Simulation summary

Within DFT-PBE, LiCo3B2 (space group P6/mmm) is found to have a maximum local magnetic moment of 0.10 μB, a saturation magnetization of 0.06 T, a spin polarization ratio at the Fermi energy (absolute value) of 36 % and an energy of the lowest non-ferromagnetic order relative to the ferromagnetic state of 1 meV per magnetic atom.
Within DFT-PBEsol, LiScRhGe (space group F-43m) is found to have a logarithmic average phonon frequency ω_log of 17.0 meV, a clean-limit London penetration depth of 59 nm, a ξ_clean of 199 nm, a Fermi-surface variation of the superconducting energy gap Δ of 18 %, a twice the first moment of the Eliashberg function α²F(ω) of 229 meV² and a μ₀H_c(0 K) of 22 mT.
Within r2SCAN+U, Sr7V2O11 (space group I4/mmm) is found to have a formation energy per atom of -3.01 eV atom⁻¹.
Within DFT-PBE, C1 Hf1 (space group P6₃mc) (under biaxial strain of -0.5% in the (0001) plane) (remark: doubtful) is found to have a static dielectric constant ε_0 of 20.7.
Within DFT-PBEsol, C1 Mo1 N1 Nb1 (space group P3m1) is found to have an electrical resistivity at 300 K of 19.8 μΩ·cm.
As2 Se2 Si1 Zn3 (space group P4̄m2) was studied in a calculation of effective masses (r2SCAN on HSE06's structure, without spin-orbit coupling), where its effective hole mass m_h* along the direction of smallest mass equals 0.46 m₀, its effective hole mass m_h* along the direction of largest mass equals 0.91 m₀, its vertical energy spacing from the valence band edge to the next band below equals 0.00 eV, its minimum energy separation to the next conduction band for states near the CBM equals 0.09 eV, its minimum VB1–VB2 splitting over states near the VBM equals 0.00 eV and its average effective mass of the heavier carrier (r2SCAN) equals 0.55 m₀.
Within r2SCAN+rVV10, Ge1 Sb4 Si1 Zn2 (space group I4̄) is found to have a static dielectric constant ε_0 of 16.8.
B2 Br1 O4 Pr1 (space group P1̄) was studied in DFT-PBE (remark: 4f moments left out), where its total magnetic moment per atom equals 0.00 Bohr magnetons per atom.
Mg3Cd (space group P63/mmc) was studied in DFT (r2SCAN), where its formation energy per atom equals -0.08 eV atom⁻¹. In experiments on it, the formation enthalpy is -22.6 kJ/mol for Mg3Cd, or -0.0585 eV/atom (DO19).
Within DFT (r2SCAN), a neutral O vacancy in spinel CdGa2O4 (space group Fd-3m) (O-rich) is found to have an energy of formation of 4.17 eV.
A two-dimensional crystal of tetradymite-type Sb₂SeTe₂ (1-layer) was studied in PBE+D3(BJ), where its cleavage energy E_cl equals 0.46 J/m2.
Ba2 Fe1 O6 U1 (space group Fm3̄m) was studied in r2SCAN+U, where its density ρ equals 7.51 g/cm³.
Y2PtSn (space group P21/m) was studied in DFT (r2SCAN), where its density ρ equals 8.13 g/cm³, its decomposition energy ΔE_d (compound minus competing phases) equals -2 meV atom⁻¹, its cohesion energy equals 5.42 eV atom⁻¹ and its electronic density of states at the Fermi level N(E_F) equals 0.25 per eV per atom.
Ge1 K2 O2 S1 (space group C2/m) was studied in DFT (r2SCAN), where its high-frequency dielectric constant equals 2.83, its min ω_opt(Γ) equals -4 cm⁻¹, its max. Gamma-point phonon frequency (incl. LO/TO splitting) equals 808 cm⁻¹ and its static birefringence Δn(0) equals 0.44.
Within isotropic Eliashberg theory in PBEsol, B2 Hf2 Mo1 (space group Cmmm) is found to have an isotropic Migdal–Eliashberg critical temperature of 0.4 K.
Within DFT-PBE, B2 ZrRu (space group Pm-3m) (-1.5% biaxial strain in the (001) plane) is found to have a (ρλ)_c of 17.58 10⁻¹⁶ Ω m², a ΔE vs. the undeformed cell of 8.696 meV atom⁻¹ and an average in-plane stress (tensile positive) of -5.369 GPa.
A sheet of 1T-SnSe2 (space group P-3m1) (2 layers) was studied in PBE+D3(BJ), where its cleavage energy E_cl equals 0.37 J/m2.
Al1 Ga1 Sb2 (space group P4̄m2) was studied in DFT-PBEsol, where its V/N equals 29.0 Å3/atom.
Within a calculation of effective masses (r2SCAN on HSE06+D3's structure, without spin-orbit coupling), 12R-PbI₂ (space group R3̄m) is found to have a direction-averaged hole mass of 0.74 m₀, a DOS effective mass of electrons m_de of 0.49 m₀, a smallest principal value of the conduction-band effective mass tensor of 0.27 m₀, a heaviest principal electron mass of 2.16 m₀, an energy separation to the next conduction band at the CBM of 0.21 eV and a density of states effective mass of holes m_dh of 0.69 m₀.
Ca1 Cd2 P2 (space group P3̄m1) was studied in revTPSS, where its calculated maximum gap around the Fermi energy equals 0.932 eV and its calculated energy gap between occupied and unoccupied states equals 0.932 eV. When it is measured, the band gap is 1.58 eV (powder, photoluminescence).
Ga1 N3 Sc1 Y1 (space group P3m1) was studied in DFT (LDA), where its hole conductivity effective mass (directional harmonic mean) equals 0.646 m₀.
Ge1 Ni4 Si3 (space group Pm) (under biaxial strain of -2.25% in the (010) plane) was studied in GFN1-xTB (tight binding) (remark: doubtful: it relaxed to a cell whose proportions differ from the given one's by over 8%), where its ΔE vs. the undeformed cell equals 5.242 meV atom⁻¹ and its average in-plane stress (tensile positive) equals -2.503 GPa.
Within DFT (r2SCAN), LiBiO3 (space group Pnma) is found to have a calculated electronic band gap of 0.97 eV. In the lab, LiBiO3 (Pccn) shows an optical gap of 1.63 eV (diffuse reflectance).
CaLa3N (space group Pm-3m) was studied in DFT (r2SCAN), where its formation energy per atom equals -0.53 eV atom⁻¹.
Within DFT-PBEsol, Al (space group Fm-3m) is found to have a C44 of 39.11 GPa, a Voigt-Reuss-Hill Poisson ratio ν_VRH of 0.315, a longitudinal sound speed in the polycrystalline material of 6.826 km s⁻¹, a polycrystalline shear wave velocity of 3.547 km s⁻¹ and a Debye characteristic temperature from elastic data of 467.5 K. In experiments on Al (Fm-3m), the C44 is 28.2 GPa (300 K), the Poisson's ratio is 0.35 (polycrystal, 295 K), the longitudinal speed of sound is 6420 m/s (298 K, rolled), the transverse speed of sound is 3.04 km/s (polycrystal, 295 K) and the Debye temperature is 394 K (fcc).
Within PET-OMAD-S (machine-learned potential), Ca2 O1 S1 (space group P4/mmm) is found to have a V/N of 18.4 Å3/atom.
Within DFT (r2SCAN), Cl6 Cs2 Na1 Ru1 (space group P3̄m1) is found to have a V/N of 29.7 Å3/atom.
Within r2SCAN+rVV10, Bi7 Na8 Pd1 Sb2 (space group Pmma) (wavelength: 633, thickness: 10) is found to have a colour coordinate a* of -2, a CIE 1976 colour parameter b* of 0.00, a chroma of 2, a fraction of incident solar radiation absorbed by a flat surface of 34 %, a daylight transmittance at a film thickness of 10 nm of 50 % and a hyperbolic bandwidth of 1.53 eV.
Within DFT-PBEsol, NaZnP (space group P4/nmm) (+3% uniaxial strain along [001], other dimensions held) (remark: doubtful) is found to have a static dielectric constant ε_0 of 18.6.
Within DFT (r2SCAN), Cu1 Sc1 Te2 (space group P3m1) is found to have a total magnetic moment per atom of 0.00 Bohr magnetons per atom.
the O2 Zr1 (100) surface (space group P4₂/nmc) (thickness t = 21.7 Å) was studied in MACE-MPA-0 (machine-learned potential), where its specific surface energy equals 0.77 J/m2. Measurements on O2 Zr1 (tetragonal, P42/nmc) find a mean surface energy of 0.9 J/m² (powder, nanostructure, surface enthalpy, nanocrystalline, area from XRD crystallite size, oxide melt solution calorimetry).
Within DFT (r2SCAN), ZrPtSb (space group Pnma) is found to have a total magnetic moment per atom of 0.00 Bohr magnetons per atom.